Compound & Space group & Case & Functional & Remark & Result & experiment \\
\hline
Ir2ZnSi & Cmcm & - & r2SCAN meta-GGA & - & calculated VBM–CBM gap 0.00 eV & - \\
Ni2PdSe4 & P-1 & - & r2SCAN meta-GGA & - & ε_2^inter(3 eV) 7.5; ε_2^inter(5 eV) 4.7 & - \\
In5AsSb4 & R3m & (0001) plane strained biaxially by +3% & optB88-vdW & - & cell volume per atom 36.7 Å^3/atom & - \\
BaGaAlS4 & P4/nbm & electrons & HSE06 + SOC & - & (PF/τ)_max (300 K) 2.7 ×10¹⁰ W/(m K² s); (PF/τ)_max (600 K) 8.6 ×10¹⁰ W/(m K² s); (PF/τ)_max (900 K) 17 ×10¹⁰ W/(m K² s) & - \\
Al2RhBr8 & C2/m & - & r²SCAN+rVV10 & - & effective mass of holes at an angle of 18° to [10−1] 49 mₑ & - \\
barium iodate(0001) surface & P-3 & - & r2SCAN meta-GGA & - & γ_surf 0.27 J m-2 & - \\
SrYIO6 & P-31c & - & r2SCAN meta-GGA & - & V_zz at the Sr nucleus -0.085 ×10²¹ V/m²; Sr quadrupolar asymmetry parameter η_Q 0.00; Sr quadrupolar coupling magnitude 0.630 MHz; maximum strontium nuclear quadrupole resonance (NQR) frequency 0.105 MHz; V_zz at the Y nucleus 11.5 ×10²¹ V/m²; Y quadrupolar asymmetry parameter η_Q 0.00 & - \\
VPt on InP(001) & - & - & r²SCAN with HSE06 band edges & this method failed its lab check & φ_Bn 0.44 eV; φ_Bp 0.89 eV & - \\
Ca3MgNp2N6 & C2/m & - & r2SCAN meta-GGA & - & calculated VBM–CBM gap 0.43 eV & - \\
AlAsSiSe & P3m1 & +2% strain along [11-20], no Poisson relaxation & r²SCAN+D3(BJ) & without LO-TO splitting & maximum zone-center phonon frequency (no LO-TO splitting) 499 cm-1 & - \\
Sr2P2S6 & P21/c & - & r²SCAN shifted to the HSE06 gap & - & refractive index at 589 nm for light polarized along b 2.24; n (λ = 589 nm, E at 46° to a) 2.27; refractive index (589 nm, 12° from c) 2.31 & - \\
AlPO4 & I-4 & - & r2SCAN meta-GGA & - & aluminum phonon band centre 489 cm-1; phosphorus phonon band centre 670 cm-1; oxygen phonon band centre 538 cm-1 & - \\
Cu2CrTe4 & I-42m & - & r²SCAN + SOC & - & MCA constant 3.90 MJ/m³; MAE 4.5 meV per magnetic atom & - \\
Rb4TeSeS4 & Cm & - & r²SCAN+D3(BJ) & doubtful: it includes the strain energy of another functional's geometry & E_f -1.04 eV per atom & - \\
BiMg2VO6 & Cmcm & - & r²SCAN shifted to the HSE06 gap & - & long-wavelength index of refraction 2.00; high-frequency dielectric constant 3.99; n(589 nm) 2.05; Δn (long-wavelength limit) 0.053; optical birefringence at 589 nm 0.062; Abbe coefficient 26 & - \\
HoMoC2 & Pnma & - & r2SCAN meta-GGA & - & average Bader volume per Ho atom 13.4 Å³; average Bader volume per Mo atom 12.5 Å³; average Bader volume per C atom 12.7 Å³ & - \\
CdPd2PtO6 & Cmmm & - & r2SCAN meta-GGA & - & cell volume per atom 11.6 Å^3/atom & - \\
Ba3C6NF2 & R3m & - & r2SCAN meta-GGA & - & E_f -1.21 eV per atom & - \\
AgCuHgGeS4 & I-4 & Sr_{Ag} center, at the defect's most favorable μ limit & r²SCAN with HSE06 band edges & - & formation energy with the Fermi level at midgap 1.33 eV & - \\
NbNi2B2 & I4/mmm & - & r2SCAN meta-GGA & - & lightness (L*) 79; a* coordinate in CIELAB color space -2; b* value 9; C* (CIELAB color) 10 & - \\
MgPd8 & I4/mmm & - & r2SCAN meta-GGA & - & absorption cross section per unit volume of a small sphere in water from 400 to 700 nm 17 μm²/μm³; absorption cross section per unit volume of a small sphere in water from 700 to 1350 nm 3.5 μm²/μm³ & - \\
Ni3OF5 & Amm2 & - & r²SCAN+U & - & energy above hull (E_hull) 68 meV/atom; volumetric mass density 4.81 g cm⁻³ & - \\
VWMo6 & P4/mmm & - & r2SCAN meta-GGA & - & electron-phonon resistivity at 300 K 6.6 μΩ-cm & - \\
KPb12MoS14(3-1-24) surface & R-3 & - & r²SCAN+rVV10 & - & surface ionization potential (IP) 4.07 eV & - \\
MgFeCrO4 & Imma & - & r²SCAN+U & - & V_zz at the Cr nucleus 0.92 ×10²¹ V/m²; Cr quadrupolar asymmetry parameter η_Q 0.40; Cr quadrupolar coupling magnitude 3.35 MHz; maximum chromium nuclear quadrupole resonance (NQR) frequency 1.72 MHz & - \\
CsRb3Br4 & Cmmm & - & r²SCAN+rVV10 & - & shear modulus G 6.9 GPa; modulus of elasticity 17.9 GPa; ν 0.30; volumetric mass density 3.51 g cm⁻³; incompressibility K 15.2 GPa; universal anisotropy 4.5 & - \\
Ta6NiGa2 & P-62m & - & r2SCAN meta-GGA & - & ρλ along the worst axis 58.8 ×10⁻¹⁶ Ω m² & - \\
Co3N & P6322 & - & WC & - & density of states N(E) averaged over approximately E_F ± 0.2 eV 1.235 states/eV per atom; spin polarisation of the electronic states near the Fermi level -46.14 %; highest spin moment of any atom 0.901 μ_B & - \\
Ca3Au4Zn2 & C2/m & - & r2SCAN meta-GGA & - & occupation n_5d per Au atom 9.8; band center ε_5d − E_F of occupied Au states -4.80 eV; occupation n_3d per Zn atom 10; band center ε_3d − E_F of occupied Zn states -7.54 eV & - \\
hcp gadolinium metal & P6_3/mmc & - & optB86b-vdW & - & cell volume per atom 31.4 Å^3/atom & volume 33.05 Å³/atom (106 K, diffraction) \\
PbGaO(BO3) & Pnma & 300 K & r2SCAN meta-GGA & - & phonon thermal conductivity 3.3 W m-1 K-1; lattice thermal conductivity κ_pure of isotopically pure material 3.3 W m-1 K-1; κ_lat (grain size 100 nm) 2.4 W m-1 K-1; thermal diffusivity α (lattice only) 1.4 mm²/s; isochoric volumetric heat capacity 2.31 MJ/(m³ K); anharmonic linewidth/frequency (heat-capacity-weighted, %) 2.5 & - \\
BaLaCuTe2Se & Cmcm & - & r²SCAN+rVV10 shifted to the HSE06 gap & - & calculated onset energy in excess of the band gap E_g 0.64 eV; direct absorption edge (α = 10 μm⁻¹) 2.93 eV; coefficient of direct absorption for 589 nm light 1.5 per μm; η_max of an ideal 0.5 μm thick solar cell (direct transitions only) 14.3 % & - \\